Simulation summary

In experiments on SrO (Fm-3m), the linear thermal expansion coefficient is 13.7 10⁻⁶/K (NaCl type, mean coefficient on heating, labelled alpha-1000), the Grüneisen parameter is 1.743 (rock salt, 298 K, thermodynamic, from expansion, bulk modulus and heat capacity), the heat capacity is 45 J/(mol K) (298.15 K, evaluated compilation) and the standard entropy is 55.5 J/(mol K) (cubic, 298 K). At the PBEsol level, rock-salt SrO shows a mean linear thermal expansivity at 300 K of 12.86 ppm/°C, a mean Gruneisen parameter ⟨γ⟩ (300 K) of 1.645, an isobaric heat capacity at 300 K of 45.76 J/(mol K) and a S(298.15 K) of 54.72 J/(mol K).
According to PET-OMAD-S (machine-learned potential), ZrNb$_{2}$B$_{6}$ (No. 166) has a mean linear thermal expansivity at 300 K of 6.529 ppm/°C, a mean Gruneisen parameter ⟨γ⟩ (300 K) of 1.691, an isobaric heat capacity at 300 K of 149.04 J/(mol K) and a S(298.15 K) of 116.55 J/(mol K).
In the lab, ZnSeO3 (phase not stated) shows a standard entropy of 23.5 cal/(mol K) (298 K). According to a learned potential, harmonic, on a structure that the potential relaxed and DFT didn't, ZnSeO$_{3}$ (No. 14) has an edge ratio ν$_{high}$/ν$_{low}$ of the lowest-lying vibrational band gap predicted by an ML potential (1 for a gapless spectrum) of 1.02, a zero-point vibrational energy (ZPVE) from a machine-learning interatomic potential of 67.7 meV atom⁻¹ and a vibrational entropy at 298 K from a machine-learning potential of 108.0 J/(mol K).
At the PET-OMAD-S (machine-learned potential) level, BaZn (No. 221) shows a mean linear thermal expansivity at 300 K of 22.82 ppm/°C, a mean Gruneisen parameter ⟨γ⟩ (300 K) of 1.238, an isobaric heat capacity at 300 K of 50.62 J/(mol K) and a S(298.15 K) of 105.78 J/(mol K).
At the r²SCAN+rVV10, harmonic, at constant volume level, HeNiO$_{2}$ (No. 166) (element: He) shows a r2SCAN harmonic phonon heat capacity at 298 K of 72.4 J/(mol K).
According to PET-OMAD-S (machine-learned potential), Lu$_{2}$VAsO$_{8}$ (No. 119) has a mean linear thermal expansivity at 300 K of 0.048 ppm/°C, a mean Gruneisen parameter ⟨γ⟩ (300 K) of 0.006, an isobaric heat capacity at 300 K of 230.0 J/(mol K) and a S(298.15 K) of 267.5 J/(mol K).
At the r²SCAN+rVV10, harmonic level, Cs3Zn4Sb5O18 (P321) (element: Cs) shows an upper-to-lower edge frequency ratio of the lowest phonon band gap (r2SCAN, 1 if no gap) of 1.05, a zero-point energy (r2SCAN) of 62.7 meV atom⁻¹, a S$_{vib}$(298 K, r2SCAN) of 696 J/(mol K), a centroid of the Cs-projected phonon DOS calculated with r2SCAN of 55 cm-1, a ⟨F⟩_Cs (r²SCAN) of 32 N/m and a 1D u$_{rms}$(Cs) at 0 K (r2SCAN) of 0.0538 Å.
In the lab, ZnO (P63mc) shows a linear thermal expansion coefficient of 6.84 10⁻⁶/K (hexagonal), a Grüneisen parameter of 0.801 (wurtzite, 298 K, thermodynamic, from expansion, bulk modulus and heat capacity), a heat capacity of 40.2 J/(mol K) (wurtzite, 298 K) and a standard entropy of 43.9 J/(mol K) (wurtzite). According to PBEsol, wurtzite ZnO has a lowest zone-centre optic mode frequency (negative when imaginary) of 94.85 cm-1, a mean linear thermal expansivity at 300 K of 3.495 ppm/°C, a mean Gruneisen parameter ⟨γ⟩ (300 K) of 0.541, an isobaric heat capacity at 300 K of 40.32 J/(mol K) and a S(298.15 K) of 45.24 J/(mol K).
In experiments on V (Im-3m), the linear thermal expansion coefficient is 8 10⁻⁶/K (293 to 373 K), the Grüneisen parameter is 1.29 (at normal volume (V/V0 = 1)), the heat capacity is 24.9 J/(mol K) (300 K) and the standard entropy is 28.9 J/(mol K) (298.15 K, evaluated compilation). At the PBEsol level, V (Im-3m) shows a mean linear thermal expansivity at 300 K of 8.124 ppm/°C, a mean Gruneisen parameter ⟨γ⟩ (300 K) of 1.538, an isobaric heat capacity at 300 K of 24.59 J/(mol K) and a S(298.15 K) of 30.01 J/(mol K).
According to LDA, rock-salt ScAs (No. 225) (pressure: 15 GPa) has a mean linear thermal expansivity at 300 K of 5.989 ppm/°C, a mean Gruneisen parameter ⟨γ⟩ (300 K) of 1.286, an isobaric heat capacity at 300 K of 45.06 J/(mol K) and a S(298.15 K) of 50.30 J/(mol K).
At the PBEsol, harmonic level, TaVO5 (Cmcm) shows a top-to-bottom frequency ratio of the lowest-lying gap in the PBEsol phonon spectrum (1 when there is no gap) of 1.34, a PBEsol zero-point energy of 71.1 meV atom⁻¹ and a vibrational contribution to the entropy at T = 298 K from DFT-PBEsol of 144.9 J/(mol K).
At the PBEsol level, Ni$_{2}$ZrSi$_{2}$ (No. 139) shows a lowest zone-centre optic mode frequency (negative when imaginary) of 171.6 cm-1, a mean linear thermal expansivity at 300 K of 8.516 ppm/°C, a mean Gruneisen parameter ⟨γ⟩ (300 K) of 1.729, an isobaric heat capacity at 300 K of 111.60 J/(mol K) and a S(298.15 K) of 124.25 J/(mol K).
Experimentally, Pb (Fm-3m) has a linear thermal expansion coefficient of 29.1 10⁻⁶/K (293 to 373 K, 99.9% pure), a Grüneisen parameter of 2.74, a heat capacity of 26.7 J/(mol K) and a standard entropy of 65 J/(mol K) (cubic, 298 K). At the PET-OMAD-S (machine-learned potential) level, face-centered cubic Pb shows a mean linear thermal expansivity at 300 K of 31.65 ppm/°C, a mean Gruneisen parameter ⟨γ⟩ (300 K) of 2.692, an isobaric heat capacity at 300 K of 26.75 J/(mol K) and a S(298.15 K) of 65.15 J/(mol K).
Experimentally, NbB (Cmcm) has a Sommerfeld coefficient of 1.55 mJ/(mol K²). At the PBEsol with the coupling to phonons level, CrB-type NbB shows a Sommerfeld constant γ of 1.38 mJ/(mol K²).
According to PET-OMAD-S (machine-learned potential), Laves phase RbBi$_{2}$ has a lowest zone-centre optic mode frequency (negative when imaginary) of 41.60 cm-1, a mean linear thermal expansivity at 300 K of 25.75 ppm/°C, a mean Gruneisen parameter ⟨γ⟩ (300 K) of 2.045, an isobaric heat capacity at 300 K of 77.88 J/(mol K) and a S(298.15 K) of 176.97 J/(mol K).
In the lab, HgS (P3221) shows a heat capacity of 48.4 J/(mol K) (at 298 K). In the lab, HgS (cinnabar, P3121) shows a linear thermal expansion coefficient of 22 10⁻⁶/K (single crystal, along c). In the lab, HgS (phase not stated) shows a standard entropy of 82.4 J/(mol K) (298 K). According to PBEsol, wurtzite HgS (No. 186) has a lowest zone-centre optic mode frequency (negative when imaginary) of 24.73 cm-1, a linear thermal expansion coefficient parallel to the c axis at 300 K of 7.412 ppm/°C, a mean Gruneisen parameter ⟨γ⟩ (300 K) of 0.346, an isobaric heat capacity at 300 K of 47.02 J/(mol K) and a S(298.15 K) of 87.70 J/(mol K).
At the a learned potential, quasi-harmonic to first order, at constant pressure, on a structure that the potential relaxed and DFT didn't level, Dy$_{3}$Hg$_{3}$Sn$_{2}$ (No. 63) shows a constant-pressure heat capacity at 300 K from a machine-learning potential of 202.4 J/(mol K).
According to PET-OMAD, quasi-harmonic to first order, at constant pressure (on a structure that the potential relaxed and DFT didn't), NbCaN₂ (R3̄m, rhombohedral) has a constant-pressure heat capacity at 300 K from a machine-learning potential of 80.0 J/(mol K).
As measured, Mo0.5Re0.5 (alloy) has a Sommerfeld coefficient of 4.4 mJ/(mol K²). At the PBEsol with the coupling to phonons level, MoRe (Pm-3m) shows a Sommerfeld constant γ of 11.41 mJ/(mol K²).
According to PBEsol, cubic perovskite ScRh$_{3}$B has a lowest zone-centre optic mode frequency (negative when imaginary) of 133.5 cm-1, a mean linear thermal expansivity at 300 K of 7.545 ppm/°C, a mean Gruneisen parameter ⟨γ⟩ (300 K) of 1.864, an isobaric heat capacity at 300 K of 109.30 J/(mol K) and a S(298.15 K) of 137.90 J/(mol K).
At the r²SCAN+rVV10, harmonic, at constant volume level, RuRhSb$_{2}$ (No. 26) (element: Sb) shows a r2SCAN harmonic phonon heat capacity at 298 K of 94.4 J/(mol K).
Measurements on TiO2 (phase not stated) find a heat capacity of 56.7 J/(mol K) (polymorph not distinguished). According to r²SCAN, harmonic, at constant volume, baddeleyite-type TiO$_{2}$ (No. 14) has a r2SCAN harmonic phonon heat capacity at 298 K of 53.4 J/(mol K).
At the r²SCAN, quasi-harmonic to first order, at constant pressure, with the electrons' part, if any level, Pt$_{2}$AlSbO$_{8}$ (No. 44) shows a C$_{P}$ (r²SCAN, T = 300 K) of 209 J/(mol K).
In experiments on BAs (F-43m) at ambient pressure, the heat capacity is 34.99 J/(mol K) (298 K) and the standard entropy is 31.5 J/(mol K) (298 K). In experiments on BAs (cubic, F-43m) at ambient pressure, the Grüneisen parameter is 0.82. In experiments on BAs (zincblende, F-43m) at ambient pressure, the linear thermal expansion coefficient is 3.6 10⁻⁶/K. At the PBEsol level, cubic BAs (F-43m) (at 12 GPa) shows a mean linear thermal expansivity at 300 K of 2.603 ppm/°C, a mean Gruneisen parameter ⟨γ⟩ (300 K) of 0.691, an isobaric heat capacity at 300 K of 32.60 J/(mol K) and a S(298.15 K) of 29.84 J/(mol K).
At the PBEsol level, ordered InSb$_{0.25}$P$_{0.75}$ (No. 215) shows a mean linear thermal expansivity at 300 K of 4.885 ppm/°C, a mean Gruneisen parameter ⟨γ⟩ (300 K) of 0.617, an isobaric heat capacity at 300 K of 46.36 J/(mol K) and a S(298.15 K) of 71.12 J/(mol K).
According to harmonic phonons (r²SCAN+U, with PBEsol+U's Born charges), Zn2VPO6 (R3) has an upper limit over lower limit of the lowest-frequency gap in the r2SCAN+U phonon spectrum (set to 1 without a gap) of 1.03, a zero-point energy (r2SCAN+U) of 76.8 meV atom⁻¹, a r2SCAN+U vibrational entropy S$_{vib}$ at 298 K of 164 J/(mol K) and a vibrational heat capacity C$_{v}$ at 298 K from r2SCAN+U harmonic phonons of 177 J/(mol K).
As measured, GaN (P63mc) has a linear thermal expansion coefficient of 5.6 10⁻⁶/K (single crystal, substrate), a heat capacity of 35.2 J/(mol K) and a standard entropy of 36.4 J/(mol K) (at 298 K, by low-temperature heat-capacity calorimetry). According to PBEsol, zinc-blende GaN (F-43m) has a mean linear thermal expansivity at 300 K of 3.879 ppm/°C, a mean Gruneisen parameter ⟨γ⟩ (300 K) of 0.846, an isobaric heat capacity at 300 K of 35.58 J/(mol K) and a S(298.15 K) of 32.78 J/(mol K).
According to PBEsol, ordered HgTe$_{0.25}$S$_{0.75}$ (No. 215) has a mean linear thermal expansivity at 300 K of 3.151 ppm/°C, a mean Gruneisen parameter ⟨γ⟩ (300 K) of 0.358, an isobaric heat capacity at 300 K of 47.68 J/(mol K) and a S(298.15 K) of 93.58 J/(mol K).
According to PBEsol, TaIrCo$_{2}$ (No. 123) has a lowest zone-centre optic mode frequency (negative when imaginary) of 127.0 cm-1, a mean linear thermal expansivity at 300 K of 7.035 ppm/°C, a mean Gruneisen parameter ⟨γ⟩ (300 K) of 2.011, an isobaric heat capacity at 300 K of 96.80 J/(mol K) and a S(298.15 K) of 123.32 J/(mol K).
When AlB2 (P6/mmm) is measured, the heat capacity is 43.64 J/(mol K) (298.15 K). At the PBEsol, quasi-harmonic to first order, at constant pressure level, AlB2 (P6/mmm) shows a C$_{p}$ at 300 K (PBEsol) of 49.2 J/(mol K).
At the PBEsol level, BeHg$_{3}$Te$_{4}$ (No. 215) shows a mean linear thermal expansivity at 300 K of 7.205 ppm/°C, a mean Gruneisen parameter ⟨γ⟩ (300 K) of 0.780, an isobaric heat capacity at 300 K of 190.72 J/(mol K) and a S(298.15 K) of 371.68 J/(mol K).
At the a learned potential, harmonic, at constant volume, on a structure that the potential relaxed and DFT didn't level, RbGaH$_{2}$ (No. 63) shows a harmonic phonon heat capacity at 298 K calculated with a machine-learned potential of 65.2 J/(mol K).